Simulation summary

crystal  space group  system  method  V/N [Å³ per atom]  observed
TaMoSe4  Cm  -  rVV10  22.0  -
K$_2$Li$_3$IrO$_6$  C2/m  -  DFT-r2SCAN  12.9  -
SrPdIrO$_6$  P-31c  -  DFT-r2SCAN  13.9  -
ordered In$_{0.75}$Ga$_{0.25}$As$_{0.25}$P$_{0.25}$Sb$_{0.5}$  Cm  -1.5% biaxial strain in the (001) plane  PET-OMAD-S (machine-learned potential)  28.5  -
Zr$_2$FeNi$_3$  R-3m  -  DFT-r2SCAN  14.2  -
CsSnI$_3$  I4/mcm  -  DFT (LDA)  43.6  CsSnI3 (Pnma): volume 43.59 Å³/atom (300 K, diffraction)
BaBe$_2$SnCl$_8$  R-3  -  r2SCAN+rVV10  23.8  -
Ba$_2$SrMgS$_4$  P2/m  -  MACE-MPA-0 (machine-learned potential)  28.1  -
Na$_2$TlInCl$_4$  Imma  -  DFT-r2SCAN  27.1  -
Hf$_4$Ir$_5$Zn  P4/mmm  -  DFT-r2SCAN  16.7  -
B4Al2N3P3  C222  -  DFT-PBEsol  10.4  -
Sr$_3$Zn$_2$Ge$_4$  C2/m  -  DFT-r2SCAN  24.5  -
Y$_3$In$_3$PaSe$_8$  R-3m  -  r2SCAN+rVV10  30.0  -
Ti$_2$Ta$_3$Ge$_3$  P6$_3$/mcm  -  DFT-r2SCAN  16.1  -
M'-LuTaO$_4$  P2/c  -  PET-MAD-S 1.6 (machine-learned potential)  11.8  volume 11.92 Å³/atom (diffraction)
MgCu$_4$P$_2$  P4$_2$/mnm  -  DFT-r2SCAN  13.5  -
Ga5Al3Se5S3  P3m1  -  r2SCAN+D3(BJ)  23.4  -
RbCdCl$_2$Br  P4/mmm  -  DFT-PBEsol  29.2  -
TiHgS$_2$  R-3m  -  DFT-PBEsol  20.1  -
ordered In$_{0.75}$Ga$_{0.25}$Te  R-3m  -  DFT-r2SCAN  29.1  -
ordered K$_2$Na$_{0.25}$Li$_{0.75}$P  Imm2  -  DFT-PBEsol  27.7  -
La$_4$Pt$_2$Au$_3$  P-3m1  -  DFT-r2SCAN  24.7  -
PbBiVO$_5$  C2/m  -  DFT-r2SCAN  15.2  -
MgTe  R-3m  -  r2SCAN+rVV10  36.6  MgTe (P63mc): volume 32.42 Å³/atom (diffraction)
Cu$_2$PdGeO$_5$  P2/m  -  DFT-r2SCAN  10.6  -
CuF$_2$  Cmc2$_1$  -  HSE06+D3  12.3  CuF2 (P21/c): volume 11.45 Å³/atom (diffraction)
ZnNiO$_2$  Pmmm  -  DFT-HSE06  9.4  -
Cu3Au3Nb2Se8  P-43m  -  DFT-r2SCAN  25.1  -
C$_7$H$_8$Cl$_3$N$_4$ORe  P-1  -  r2SCAN+rVV10  11.8  volume 12.35 Å³/atom (293 K, diffraction)
Sc6Fe17Ga6As  Fm-3m  -  DFT-r2SCAN  14.7  -
Nb$_2$MoB$_6$  P6/mmm  -  DFT-r2SCAN  9.1  -
BaCaSnBiO$_6$  F-43m  at 12 GPa  TPSS  14.1  -